Calculated properties

beta-gold monoselenide [C2/m, no. 12]; r2SCAN+rVV10; volume: 23 Å³ per atom [observed: volume 23.02 Å³/atom (diffraction)]
tetragonal RhLi4H4 [I4/m, no. 87]; r2SCAN+rVV10; density: 2.84 g/cm³; energy above competing phases: -12 meV/atom; cohesive energy: 2.86 eV/atom; states at Fermi level: 0.13 per eV per atom [observed: density 2.707 g/cm³ (tetragonal, single crystal, single-crystal X-ray diffraction)]